Task: estimate the r²SCAN with HSE06 band edges result for N on O's site in Li5TlO4 (P42/nmc) (site 8g at 0.25 0.64 0.02).
Answer: zero phonon line (electron capture at charge 0) 1.10 eV, relaxation energy (electron capture at charge 0) 0.57 eV, mean phonon energy (electron capture at charge 0) 57 meV, lower bound on the Huang Rhys factor (electron capture at charge 0) 10.0, classical barrier to nonradiative capture (electron capture at charge 0) 0.12 eV and emission peak if radiative (electron capture at charge 0) 0.52 eV

Task: estimate the DFT-HSE06 result for a pair made of a Si dopant on an As site and a Si dopant on an As site (SiAs–SiAs) in zinc-blende gallium(III) arsenide (F-43m, no. 216) (remark: shallow levels aren't counted).
Answer: highest stable charge 0 e and lowest stable charge -2 e

Q: What does r²SCAN + spin-orbit coupling give for holes in trigonal Sr5Bi2Te2S6 (P-3m1, no. 164) (remark: The undoped crystal's own electrons and holes change the coefficient by 10 μV/K or more up to 10¹⁸ per cm³ at 600 K and up to 10¹⁹ at 900 K, and the second set's often at heavier doping and lower temperature too. Those values, of which some even have their sign reversed, hang on the gap, and on giving electrons and holes the same relaxation time. r2SCAN usually makes a gap too narrow. HSE06 gives these bands a gap of 0.61 eV)?
A: The Seebeck coefficient at 900 K (doping 1e+18 per cm³) is -130 μV/K, the Seebeck coefficient at 900 K (doping 1e+19 per cm³) is 245 μV/K, the Seebeck coefficient at 900 K (doping 1e+20 per cm³) is 140 μV/K and the Seebeck coefficient at 900 K (doping 1e+21 per cm³) is 65 μV/K.

Q: What does DFT-r2SCAN give for EuAuAs (P63/mmc)?
A: The calculated band gap is 0.00 eV.
When it is measured, the band gap is 0 eV (metallic, no gap).

Q: What does DFT-r2SCAN give for Li2Ca2P6O18·8H2O (P-1)?
A: The elastic constant (C24) is 3.4 GPa, the elastic constant (C25) is 4.5 GPa, the elastic constant (C26) is -12.8 GPa, the elastic constant (C34) is 8.3 GPa, the elastic constant (C35) is 1.1 GPa and the elastic constant (C36) is 1.6 GPa.

Task: estimate the PET-MAD-S 1.6 (machine-learned potential) result for triclinic Li2ZnGeTe2Se2 (P1, no. 1).
Answer: bulk modulus 32 GPa

Task: estimate the DFT-PBEsol result for Ta2RuRh (Fm-3m).
Answer: density of states within about 0.2 eV of the Fermi level 1.470 states/eV per atom and mean Fermi velocity 3.298 10⁵ m/s

Task: estimate the DFT-r2SCAN result for BaAg2SnGe (I4mm).
Answer: unscreened plasma energy of free electrons 5.12 eV, least unscreened plasma energy over polarisations 4.61 eV, lowest plasmon 11.37 eV, sunlight absorbed by an opaque piece 48 %, daylight through a 10 nm film 35 % and width of hyperbolic range 0.00 eV

Q: What does r²SCAN with HSE06 band edges give for a F dopant on an O site (FO) in monoclinic Li5TaO5 (C2/m, no. 12) (site 4i at 0.16 0 0.82) (remark: further charges may be stable)?
A: The transition level above valence band (+1/0) is 4.48 eV and the transition level below conduction band (+1/0) is 0.88 eV.

Q: What does DFT-r2SCAN give for rhombohedral Ba7Nb(BO3)6 (R-3, no. 148)?
A: The other spins edge below the valence band top is 2.62 eV and the other spins edge above the conduction band bottom is 0.39 eV.

Task: estimate the DFT-r2SCAN result for orthorhombic Cs2KLuSb2 (Ibam, no. 72).
Answer: r2SCAN gap without the coupling 1.71 eV

Task: estimate the DFT-r2SCAN result for cubic Ta6SnSb (Pm-3, no. 200) (remark: metallic, and in good metals electrons carry most of the heat).
Answer: bulk over shear modulus 2.71, longitudinal sound speed 4.43 km/s, transverse sound speed 2.20 km/s, mean sound speed 2.47 km/s, Debye temperature 279 K and minimum lattice thermal conductivity 0.70 W/(m K)

Q: What does DFT-HSE06 give for α-Eu2GeS4?
A: The electronic permittivity is 5.13, the refractive index is 2.26, the birefringence is 0.042, the reflectance below the gap is 0.150 and the electronic polarisability is 23.8 Å³ per formula unit.

Q: What does DFT-r2SCAN give for monoclinic Cu13Al2SnS16 (Cm, no. 8)?
A: The bulk modulus is 75 GPa.

Task: estimate the DFT-r2SCAN result for orthorhombic SiS2 (silicon disulfide) (Pna2_1, no. 33).
Answer: bulk modulus 29 GPa

Task: estimate the DFT-r2SCAN result for a (11-20) slab of rhombohedral FeCo3Ni3 (R3m, no. 160) (6.1 Å film).
Answer: surface energy 2.41 J/m2

Q: What does DFT-r2SCAN give for alpha-lead(IV) oxide (Pbcn, no. 60)?
A: The energy of formation is -0.96 eV/atom.
Experiment gives PbO2 (Pbcn) a formation enthalpy of -265.8 kJ/mol (α, 298 K).

Q: What does DFT-r2SCAN give for La3Co3Sn (P63/m)?
A: The nearest neighbours (Co–Co) is 2.39 Å, the nearest neighbours (La–Co) is 2.91 Å and the nearest neighbours (La–Sn) is 3.46 Å.

Q: What does DFT (LDA) give for SiSn (P-6m2)?
A: The volume is 26.2 Å³/atom.

Q: What does r²SCAN+rVV10 and r²SCAN give for tetragonal Cu4ZrTe4 (I-42m, no. 121)?
A: The largest longitudinal e is 0.00 C/m², the largest longitudinal d is 0.1 pC/N, the largest shear d is 0.5 pC/N, the size of hydrostatic d is 0.0 pC/N, the largest longitudinal g is 0.6 mV m/N and the largest thickness coupling k2 is 0.0 %.

Q: What does DFT-r2SCAN give for orthorhombic Y3AlGe2 (Pnma, no. 62)?
A: The states at the Fermi level per eV per atom of its element (Y 4d) is 0.71, the states at the Fermi level per eV per atom of its element (Al 3p) is 0.15, the states at the Fermi level per eV per atom of its element (Ge 4s) is 0.007 and the states at the Fermi level per eV per atom of its element (Ge 4p) is 0.099.

Task: estimate the DFT-HSE06 result for Sr2PdPtPb6 (Amm2).
Answer: volume 29.2 Å³/atom

Task: estimate the DFT-r2SCAN result for rhombohedral CaRh2IrGa4 (R-3m, no. 166).
Answer: mean interband ε2 from 800 to 2500 nm 27

Task: estimate the DFT-HSE06 result for a (130) slab of orthorhombic Ba3Sb4 (Fdd2, no. 43) (a half layer of Sb termination above a half layer of Sb, 2.5 Ba (out of 3 Ba) and Sb, from the bulk band edges).
Answer: surface electron affinity 2.70 eV

Q: What does DFT-r2SCAN give for Ti3Nb2Mo3 (Immm)?
A: The width of hyperbolic range is 0.00 eV and the mean interband ε2 from 800 to 2500 nm is 50.

Task: estimate the r²SCAN + spin-orbit coupling result for holes in cubic Rb2TiBr6 (rubidium hexabromotitanate(IV)) (Fm-3m, no. 225).
Answer: highest power factor over relaxation time (300 K) 19 ×10¹⁰ W/(m K² s), highest power factor over relaxation time (600 K) 42 ×10¹⁰ W/(m K² s) and highest power factor over relaxation time (900 K) 54 ×10¹⁰ W/(m K² s)

Q: What does DFT-r2SCAN give for TiSi3C4 (Amm2)?
A: The lattice constant a is 3.132 Å, the lattice constant b is 6.315 Å, the lattice constant c is 8.920 Å, the density is 3.391 g/cm³, the mean distance to the nearest neighbour is 1.903 Å and the shortest distance from Si to its first shell of neighbours is 1.875 Å.

Task: estimate the PET-OMat-S (machine-learned potential) result for tetragonal InGeGaTe3 (I4mm, no. 107).
Answer: energy of formation -0.19 eV/atom

Q: What does r²SCAN+rVV10 with HSE06 band edges give for a N dopant on a S site (NS) in monoclinic Sb2S3 (antimony sulfide) (C2/m, no. 12) (site 4i at 0.29 0 0.37, in the growth that favours it most) (remark: further charges may be stable)?
A: The formation energy with Fermi level at valence band top (charge +1) is 2.88 eV and the formation energy with Fermi level at valence band top (charge -1) is 3.07 eV.

Task: estimate the DFT (LDA) result for triclinic MgHgSn2As3P (P1, no. 1) (+2.25% biaxial strain in the (001) plane, other dimensions held).
Answer: energy relative to the unstrained cell 9.990 meV/atom and mean in-plane stress, positive in tension 2.594 GPa

Task: estimate the DFT-r2SCAN result for EuPdSi (P213).
Answer: plasma frequency 2.04 eV, rms Fermi velocity 2.92 ×10⁵ m/s, resistivity times mean free path 41.1 ×10⁻¹⁶ Ω m² and spin polarisation of current -44 %

Task: estimate the DFT-r2SCAN result for tetragonal Ta3W2Rh (P4/mmm, no. 123).
Answer: elastic constant (C11) 367 GPa, elastic constant (C12) 236 GPa, elastic constant (C13) 174 GPa, elastic constant (C33) 405 GPa, elastic constant (C44) 62.1 GPa and elastic constant (C66) 75.8 GPa